Computed values

compound & symmetry & case & observed & functional & result \\
\hline
Th$_6$Pd$_5$Au$_3$ & R3, #146 & - & - & PET-MAD, harmonic, on a structure that the potential relaxed and DFT didn't & ω$_{upper}$/ω$_{lower}$ of the lowest phonon gap (MLIP, 1 if none) 1; vibrational zero-point energy calculated with a machine learning force field 14.9 meV/atom; MLIP vibrational entropy S$_{vib}$ at 298 K 717 J/(mol K) \\
Ru2TiSi & Fm-3m & - & - & r²SCAN, quasi-harmonic to first order, at constant pressure & C$_P$ (r²SCAN, T = 300 K) 89.2 J/(mol K) \\
NaCl-type RbBr & - & - & linear thermal expansion coefficient = 37.5 10⁻⁶/K (295 K), heat capacity = 12.68 cal/(mol K) (298 K), standard entropy = 110 J/(mol K) (298.15 K, evaluated compilation) & PBEsol & directionally averaged linear coefficient of thermal expansion (CTE) at 300 K 39.17 ×10⁻⁶ K⁻¹; isobaric heat capacity at 300 K 52.20 J/(mol K); S(298.15 K) 108.16 J/(mol K) \\
NaBiTi2O6 & P1 & - & - & a learned potential, harmonic, at constant volume, on a structure that the potential relaxed and DFT didn't & harmonic phonon heat capacity at 298 K calculated with a machine-learned potential 196 J/(mol K) \\
NaTi3N4 & C2/m & - & - & PBEsol, quasi-harmonic to first order, at constant pressure & isobaric heat capacity C$_p$ at 300 K (PBEsol) 154.4 J/(mol K) \\
BN & F-43m & - & linear thermal expansion coefficient = 4.8 10⁻⁶/K (cubic, below 500 C), heat capacity = 15.79 J/(mol K) (c-BN, cubic, 298.15 K, adiabatic calorimetry); BN (phase not stated): standard entropy = 14.8 J/(mol K) (298 K) & PBE & directionally averaged linear coefficient of thermal expansion (CTE) at 300 K 1.794 ×10⁻⁶ K⁻¹; overall Grueneisen parameter (T = 300 K) 0.868; isobaric heat capacity at 300 K 16.564 J/(mol K); S(298.15 K) 6.750 J/(mol K) \\
fcc Rh & - & pressurized to 15 GPa & Rh (Fm-3m) at ambient pressure: linear thermal expansion coefficient = 8.4 10⁻⁶/K (293 K, selected literature value), Grüneisen parameter = 2.23, heat capacity = 25.8 J/(mol K) (273 to 373 K, mean over the range); Rh (fcc, Fm-3m) at ambient pressure: standard entropy = 7.53 cal/(mol K) & PET-OMAD-S (machine-learned potential) & directionally averaged linear coefficient of thermal expansion (CTE) at 300 K 5.744 ×10⁻⁶ K⁻¹; overall Grueneisen parameter (T = 300 K) 2.229; isobaric heat capacity at 300 K 23.29 J/(mol K); S(298.15 K) 27.33 J/(mol K) \\
TlBSe$_3$ & Cc, #9 & - & - & PET-OMAD, harmonic (on a structure that the potential relaxed and DFT didn't) & ω$_{upper}$/ω$_{lower}$ of the lowest phonon gap (MLIP, 1 if none) 1.12; vibrational zero-point energy calculated with a machine learning force field 38.7 meV/atom; MLIP vibrational entropy S$_{vib}$ at 298 K 197.5 J/(mol K); harmonic phonon heat capacity at 298 K calculated with a machine-learned potential 109.5 J/(mol K) \\
BeCN2 & I-4m2 & - & - & PBEsol, harmonic & edge ratio ν$_{high}$/ν$_{low}$ of the lowest-frequency vibrational band gap calculated with PBEsol (1 if no gap opens) 1.11; ZPE (PBEsol) 128.8 meV/atom; vibrational contribution to the entropy at T = 298 K from DFT-PBEsol 40.8 J/(mol K); harmonic C$_v$(298 K) from PBEsol 54.0 J/(mol K) \\
K$_3$NaBaSb$_2$ & R3m, #160 & element: Ba & - & r²SCAN+rVV10, harmonic, at constant volume & harmonic heat capacity at 298 K by r2SCAN 170.8 J/(mol K) \\
cubic Laves phase YNi$_2$ & - & - & - & PET-OMAD-S (machine-learned potential) & lowest q = 0 optical phonon frequency ν$_{opt}$ (minus sign if imaginary) 126.8 1/cm; directionally averaged linear coefficient of thermal expansion (CTE) at 300 K 14.53 ×10⁻⁶ K⁻¹; overall Grueneisen parameter (T = 300 K) 1.991; isobaric heat capacity at 300 K 72.81 J/(mol K); S(298.15 K) 100.50 J/(mol K) \\
LaRh$_5$Pd$_2$In$_9$ & Amm2, #38 & - & - & a learned potential, quasi-harmonic to first order, at constant pressure, on a structure that the potential relaxed and DFT didn't & heat capacity at constant pressure at 300 K by a learned potential 418 J/(mol K) \\
Y$_2$HfB$_6$ & R$\bar{3}$m, #166 & - & - & PET-OMAD-S (machine-learned potential) & directionally averaged linear coefficient of thermal expansion (CTE) at 300 K 6.986 ×10⁻⁶ K⁻¹; overall Grueneisen parameter (T = 300 K) 1.451; isobaric heat capacity at 300 K 157.32 J/(mol K); S(298.15 K) 133.11 J/(mol K) \\
tetragonal chalcocite (Cu$_2$S) & - & - & Cu2S (phase not stated): heat capacity = 18.24 cal/(mol K) (298 K) & r²SCAN, quasi-harmonic to first order, at constant pressure, with the electrons' part, if any & C$_P$ (r²SCAN, T = 300 K) 72.6 J/(mol K) \\
Ca$_2$SiO$_4$ & Pna2$_1$, #33 & - & Ca2SiO4 (phase not stated): heat capacity = 128.8 J/(mol K) (single crystal, 298 K) & a learned potential, harmonic, at constant volume, on a structure that the potential relaxed and DFT didn't & harmonic phonon heat capacity at 298 K calculated with a machine-learned potential 124.6 J/(mol K) \\
rock-salt CsCl & Fm$\bar{3}$m, #225 & - & CsCl (CsCl structure, Pm-3m): heat capacity = 52.46 J/(mol K) (299 K); CsCl (Pm-3m): linear thermal expansion coefficient = 53 10⁻⁶/K, Grüneisen parameter = 2.04; CsCl (cubic, Pm-3m): standard entropy = 101.2 J/(mol K) (298 K) & PET-OMAD-S (machine-learned potential) & directionally averaged linear coefficient of thermal expansion (CTE) at 300 K 44.00 ×10⁻⁶ K⁻¹; overall Grueneisen parameter (T = 300 K) 1.884; isobaric heat capacity at 300 K 52.90 J/(mol K); S(298.15 K) 105.52 J/(mol K) \\
Be$_4$Al$_3$B$_4$ & I4/mmm, #139 & - & - & PBEsol, harmonic, at constant volume & harmonic C$_v$(298 K) from PBEsol 183 J/(mol K) \\
Al2S3 & Cc & - & Al2S3 (P61): heat capacity = 105.1 J/(mol K) (298.15 K, evaluated compilation), standard entropy = 116.9 J/(mol K) (298.15 K, evaluated compilation) & PET-OMAD-S (machine-learned potential) & lowest q = 0 optical phonon frequency ν$_{opt}$ (minus sign if imaginary) 77.76 1/cm; directionally averaged linear coefficient of thermal expansion (CTE) at 300 K 12.85 ×10⁻⁶ K⁻¹; overall Grueneisen parameter (T = 300 K) 0.777; isobaric heat capacity at 300 K 106.20 J/(mol K); S(298.15 K) 121.45 J/(mol K) \\
MgNi$_2$P$_2$ & I4/mmm, #139 & - & - & a learned potential, harmonic, at constant volume, on a structure that the potential relaxed and DFT didn't & harmonic phonon heat capacity at 298 K calculated with a machine-learned potential 110.5 J/(mol K) \\
Ca$_4$BiTe$_2$I & Cmmm, #65 & - & - & a learned potential, harmonic, at constant volume, on a structure that the potential relaxed and DFT didn't & harmonic phonon heat capacity at 298 K calculated with a machine-learned potential 193.6 J/(mol K) \\
L12 LaSn$_3$ & Pm$\bar{3}$m, #221 & - & - & r²SCAN, quasi-harmonic to first order, at constant pressure, with the electrons' part, if any & C$_P$ (r²SCAN, T = 300 K) 104.4 J/(mol K) \\
Ca$_2$IrH$_6$ & Fm$\bar{3}$m, #225 & element: H & - & PBEsol, harmonic & edge ratio ν$_{high}$/ν$_{low}$ of the lowest-frequency vibrational band gap calculated with PBEsol (1 if no gap opens) 1.19; ZPE (PBEsol) 140.2 meV/atom; vibrational contribution to the entropy at T = 298 K from DFT-PBEsol 121.5 J/(mol K); phonon band centre of the H sublattice (DFT-PBEsol) 1053 1/cm; hydrogen mean force constant ⟨F⟩ calculated with PBEsol 76 N/m; one-dimensional root mean square displacement of hydrogen atoms at 0 K (PBEsol) 0.1379 Å \\
SiC & P3m1, #156 & - & SiC (α, P63mc): standard entropy = 16.6 J/(mol K) (298 K) & PBEsol & S(298.15 K) 18.590 J/(mol K) \\
La$_7$Pt$_4$As$_6$ & R$\bar{3}$m, #166 & - & - & PET-OMat, harmonic (on a structure that the potential relaxed and DFT didn't) & ω$_{upper}$/ω$_{lower}$ of the lowest phonon gap (MLIP, 1 if none) 1; vibrational zero-point energy calculated with a machine learning force field 20.6 meV/atom; MLIP vibrational entropy S$_{vib}$ at 298 K 734 J/(mol K); harmonic phonon heat capacity at 298 K calculated with a machine-learned potential 413 J/(mol K) \\
YO(OH) & Pmn2$_1$, #31 & - & - & PBEsol, harmonic & edge ratio ν$_{high}$/ν$_{low}$ of the lowest-frequency vibrational band gap calculated with PBEsol (1 if no gap opens) 1.2; ZPE (PBEsol) 117.5 meV/atom; vibrational contribution to the entropy at T = 298 K from DFT-PBEsol 68.8 J/(mol K) \\
Na$_2$Zn(OH)$_4$ & P2$_1$/c, #14 & - & - & r²SCAN, harmonic & r2SCAN vibrational entropy at 298 K 197 J/(mol K); minimum r2SCAN phonon frequency at cell-doubling zone-boundary points (negative if imaginary) 46 1/cm; ω$_{max}$(Γ) (r2SCAN, no LO-TO splitting) 3751 1/cm; mode-averaged phonon frequency ω$_{avg}$ from the r2SCAN meta-GGA 787 1/cm; E$_{ZPE}$ (r2SCAN) 146.3 meV/atom; r²SCAN minimum phonon frequency (negative if imaginary, otherwise set to 0) 0 1/cm \\
L10 PdPt & - & - & - & PBEsol & directionally averaged linear coefficient of thermal expansion (CTE) at 300 K 9.072 ×10⁻⁶ K⁻¹; overall Grueneisen parameter (T = 300 K) 2.393; isobaric heat capacity at 300 K 51.16 J/(mol K); S(298.15 K) 75.64 J/(mol K) \\
Sr$_3$HfBi$_5$ & P6$_3$/mcm, #193 & - & - & a learned potential, quasi-harmonic to first order, at constant pressure, on a structure that the potential relaxed and DFT didn't & heat capacity at constant pressure at 300 K by a learned potential 228.6 J/(mol K) \\
Cd3PbF8 & Pm-3m & - & - & PBEsol & relative permittivity ε$_r$ (electronic contribution, averaged over directions) 3.123; directionally averaged linear coefficient of thermal expansion (CTE) at 300 K 20.20 ×10⁻⁶ K⁻¹; overall Grueneisen parameter (T = 300 K) 2.244; isobaric heat capacity at 300 K 284.6 J/(mol K); S(298.15 K) 362.9 J/(mol K); polarization-averaged long-wavelength refractive index 1.767 \\
SrNdBi$_6$ & Fm$\bar{3}$m, #225 & - & - & PBEsol, quasi-harmonic to first order, at constant pressure & isobaric heat capacity C$_p$ at 300 K (PBEsol) 210.4 J/(mol K) \\
Li$_2$PtIn & F$\bar{4}$3m, #216 & - & - & PET-OMAD-S (machine-learned potential) & lowest q = 0 optical phonon frequency ν$_{opt}$ (minus sign if imaginary) 134.7 1/cm; directionally averaged linear coefficient of thermal expansion (CTE) at 300 K 16.36 ×10⁻⁶ K⁻¹; overall Grueneisen parameter (T = 300 K) 1.602; isobaric heat capacity at 300 K 91.84 J/(mol K); S(298.15 K) 128.24 J/(mol K) \\
rock-salt SrS & - & - & linear thermal expansion coefficient = 14 10⁻⁶/K (rock salt, 298 K), heat capacity = 48.7 J/(mol K) (298.15 K, evaluated compilation), standard entropy = 68.2 J/(mol K) (298.15 K, evaluated compilation) & PBEsol & directionally averaged linear coefficient of thermal expansion (CTE) at 300 K 13.36 ×10⁻⁶ K⁻¹; overall Grueneisen parameter (T = 300 K) 1.452; isobaric heat capacity at 300 K 48.10 J/(mol K); S(298.15 K) 67.74 J/(mol K) \\